DFT results

Q: What does r2SCAN give for AgGeSbO5 (C2/c) (at 600 kelvin)?
A: The median MFP of heat-carrying phonons is 2.3 nm, the thermal-conductivity-weighted median phonon group velocity is 2.0 km s⁻¹ and the thermal-conductivity-weighted median phonon lifetime is 1.1 ps.

Task: estimate the r2SCAN+rVV10 shifted to the HSE06 gap result for FrBaNbS4 (P2_1/m).
Answer: refractive index (589 nm, 33° from c) 2.27, refractive index along the b axis at 589 nm 2.34 and real part of the refractive index at 589 nm with the electric field 12° off the a axis 2.38

Task: estimate the r2SCAN+rVV10 result for TiNb2Te4Se2 (R3m).
Answer: volumetric mass density 6.46 g/cc

Task: estimate the PBEsol result for zinc-blende CdTe (F-43m) ([110] axis strained uniaxially by +0.8%) (remark: without LO-TO splitting).
Answer: maximum zone-center phonon frequency (no LO-TO splitting) 141 1/cm
Experiment gives unstrained CdTe (F-43m) a highest zone-centre phonon of 141 cm⁻¹ (Raman scattering).

Q: What does r2SCAN+rVV10 give for AgCuIn2Te4 (I-4)?
A: The root-mean-square displacement of silver along the c axis at 298 K is 0.161 Å, the u_rms,⊥c(Ag, 298 K) is 0.167 Å, the root-mean-square displacement of copper along the c axis at 298 K is 0.144 Å, the u_rms,⊥c(Cu, 298 K) is 0.148 Å, the root-mean-square displacement of indium along the c axis at 298 K is 0.127 Å and the u_rms,⊥c(In, 298 K) is 0.130 Å.

Task: estimate the HSE06 result for LaYCr2O8 (I-4m2).
Answer: calculated bandgap 2.07 eV

Q: What does r2SCAN+rVV10 give for a film of hexagonal Be(10-11) on zircon-type TaBO4(100)?
A: The smallest cross-interface atomic separation is 1.51 Å and the dipole potential step across the interface is 0.31 eV.

Q: What does PBEsol give for Y3InCu4O8 (R-3m)?
A: The average electronic part of the relative permittivity is 5.194, the isotropic average of the lattice thermal conductivity tensor at 300 K is 7.340 W m⁻¹ K⁻¹, the phonon thermal conductivity perpendicular to the c-axis at 300 K is 6.789 W m⁻¹ K⁻¹, the c-axis lattice thermal conductivity at 300 K is 8.442 W m⁻¹ K⁻¹, the average lattice thermal conductivity of the isotopically pure crystal at 300 K is 7.404 W m⁻¹ K⁻¹ and the mean long-wavelength refractive index is 2.279.

Q: What does r2SCAN+rVV10 with HSE06 band edges give for fcc Au(111)/rhombohedral KLuS2(0001) (remark: this method failed a lab check: a barrier's change between two metals on one substrate)?
A: The electron Schottky barrier is 3.05 eV and the hole Schottky barrier is 0.235 eV.

Task: estimate the r2SCAN result for Zr2TiPd4As4 (Pm).
Answer: modulus of rigidity (G) 56.6 GPa, Young's modulus (Y) 149 GPa, Poisson's ratio 0.32, volumetric mass density 8.18 g/cc, K 135 GPa and AU 0.23

Task: estimate the r2SCAN with HSE06 band edges result for a N-site vacancy in distorted antiperovskite Ca3AsN (Δμ at the growth limit of lowest defect ΔHf) (remark: further charges may be stable).
Answer: defect formation energy at mid-gap 0.09 eV

Q: What does r2SCAN give for AlP (P4_2/mnm)?
A: The avg. on-site spring constant k of Al is 175 N/m and the avg. on-site spring constant k of P is 193 N/m.

Task: estimate the r2SCAN result for SrCu3 (P63/mmc).
Answer: ε2 at 3 eV excluding the intraband (Drude) term 4.9 and ε2 at 5 eV excluding the intraband (Drude) term 2.8

Task: estimate the r2SCAN result for Sr3Al4O9 (P-1).
Answer: constant-volume temperature coefficient of the bandgap at 300 K -1.16 meV/K, band gap ZPR at fixed lattice parameters -641 meV and electron-phonon renormalization of the band gap at 300 K (fixed lattice) -858 meV

Q: What does r2SCAN+rVV10 give for Cs2MnU2Te6 (C2/m)?
A: The avg. Bader charge (Cs) is 0.78 e, the avg. Bader charge (Mn) is 1.05 e, the avg. Bader charge (U) is 1.76 e and the avg. Bader charge (Te) is -1.02 e.

Task: estimate the r2SCAN+rVV10 result for Gd-155 Mossbauer data on CsGdHgS3 (Cmcm).
Answer: Gd Mössbauer isomer shift with respect to a source in SmPd3 0.54 mm/s, Gd Mössbauer quadrupole coupling constant e²qQ 3.06 mm/s, Vzz(Gd) 6.95 ×10²¹ V/m² and η of the EFG at Gd 0.50